The first ionization potential of antimony is 8.61 eV. The measured first ionization potential of tellurium is 9.01 eV. In the gas phase, iodine has a first ionization potential of 10.45 eV as a free atom. The measured first ionization potential of xenon is 12.13 eV. For cesium, the first ionization potential is 3.89 eV. The first ionization potential of the barium atom is 5.21 eV.